Task: estimate the HSE06+D3 result for BiInF$_{6}$ (R$\bar{3}$).
Answer: volume per atom 16.7 A^3/atom

Task: estimate the PET-OMat-S (machine-learned potential) result for tetragonal CsZn₄Sb₂As (P4/mmm).
Answer: volume per atom 27.6 A^3/atom

Q: What does DFT (PBEsol) give for Sr$_{2}$Ca$_{2}$Mg$_{2}$Sb$_{2}$AsP (Cm)?
A: The volume per atom is 27.8 A^3/atom.

Q: What does r2SCAN+rVV10 give for SrLaAgTe$_{3}$ (Pnma)?
A: The volume per atom is 32.7 A^3/atom.

Q: What does r2SCAN meta-GGA give for Y$_{2}$Au$_{4}$Ga$_{3}$Ge (P$\bar{4}$m2)?
A: The volume per atom is 19.7 A^3/atom.

Q: What does r2SCAN meta-GGA give for K$_{2}$NaNi$_{3}$O$_{6}$ (P$\bar{1}$)?
A: The volume per atom is 14.0 A^3/atom.

Q: What does r2SCAN+rVV10 give for Cu$_{2}$Se$_{3}$ (Pnma) (non-spin-polarized)?
A: The volume per atom is 20.4 A^3/atom.

Task: estimate the r2SCAN+rVV10 result for Rb$_{2}$HgI$_{2}$F$_{2}$ (I4/mmm).
Answer: volume per atom 28.8 A^3/atom

Q: What does r2SCAN+rVV10 give for Rb$_{2}$HgPtBr$_{6}$ (Fm$\bar{3}$m)?
A: The volume per atom is 31.6 A^3/atom.

Task: estimate the HISS result for PtZn$_{3}$ (P4/mmm).
Answer: volume per atom 14.6 A^3/atom

Task: estimate the EAM (force field) result for FeCoPt4Ni4 (P4mm) (remark: doubtful: it relaxed to a cell whose proportions differ from the given one's by over 8%).
Answer: volume per atom 12.2 A^3/atom

Task: estimate the DFT (PBEsol) result for ZrPdSi (Pnma) (under 4 GPa pressure).
Answer: volume per atom 15.7 A^3/atom

Q: What does CHGNet 0.3.0 (machine-learned potential) give for EuI3O9 (P21/c)?
A: The volume per atom is 16.3 A^3/atom.

Q: What does r2SCAN meta-GGA give for SrV$_{3}$Si$_{2}$ (P2/m)?
A: The volume per atom is 18.2 A^3/atom.

Q: What does r2SCANh give for Mg$_{24}$Ti$_{5}$RuN$_{24}$ (P1)?
A: The volume per atom is 11.8 A^3/atom.

Task: estimate the SevenNet-0 (machine-learned potential) result for In$_{2}$VO$_{5}$ (Cmcm).
Answer: volume per atom 13.7 A^3/atom
In the lab, In2VO5 (Pnma) shows a volume of 11.62 Å³/atom (diffraction).

Q: What does DFT (PBEsol) give for AgCuTl$_{2}$S$_{4}$ (I$\bar{4}$2m) (biaxial ε$_{∥}$ = +1.2%, (001) plane)?
A: The volume per atom is 23.4 A^3/atom.

Task: estimate the DFT-LDA result for Mg2LiGaS4 (I-42m).
Answer: volume per atom 20.9 A^3/atom

Q: What does r2SCAN meta-GGA give for Cu$_{3}$Ga (I4/mmm)?
A: The volume per atom is 12.1 A^3/atom.

Q: What does r2SCAN meta-GGA give for Cr$_{23}$C$_{6}$ (Fm$\bar{3}$m)?
A: The volume per atom is 10.6 A^3/atom.
In experiments on it, the volume is 10.41 Å³/atom (diffraction).

Q: What does r2SCAN meta-GGA give for RbIF (I4/mmm)?
A: The volume per atom is 30.5 A^3/atom.

Task: estimate the rev-vdW-DF2 result for bismuth selenide bromide (P6$_{3}$mc).
Answer: volume per atom 31.7 A^3/atom

Q: What does r2SCAN meta-GGA give for Pt6AsS11 (P2/m)?
A: The volume per atom is 19.1 A^3/atom.

Q: What does r2SCAN meta-GGA give for Ag$_{3}$VSe$_{4}$ (P$\bar{4}$3m)?
A: The volume per atom is 29.2 A^3/atom.

Q: What does DFT (PBEsol) give for Hf$_{3}$ON (Fddd)?
A: The volume per atom is 13.6 A^3/atom.

Q: What does r2SCAN+rVV10 give for Ca$_{2}$SnS$_{4}$ (P2$_{1}$/m)?
A: The volume per atom is 23.0 A^3/atom.

Q: What does HSE06 hybrid DFT give for InGa$_{2}$BP$_{4}$ (R3m)?
A: The volume per atom is 19.4 A^3/atom.

Task: estimate the r2SCAN+rVV10 result for V$_{4}$WC$_{4}$N (R$\bar{3}$m).
Answer: volume per atom 9.1 A^3/atom

Q: What does OFR2 give for BaMg$_{2}$CdGa (I4mm)?
A: The volume per atom is 26.6 A^3/atom.

Q: What does r2SCAN meta-GGA give for SrRuZnGa$_{2}$ (P4/mmm)?
A: The volume per atom is 22.0 A^3/atom.

Q: What does r2SCAN+rVV10 give for VSbS$_{3}$ (Pnma)?
A: The volume per atom is 20.6 A^3/atom.

Task: estimate the PET-MAD-S 1.6 (machine-learned potential) result for Ag$_{2}$SiTe$_{3}$ (Imm2) (uniaxially strained by -0.75% along [100]).
Answer: volume per atom 30.5 A^3/atom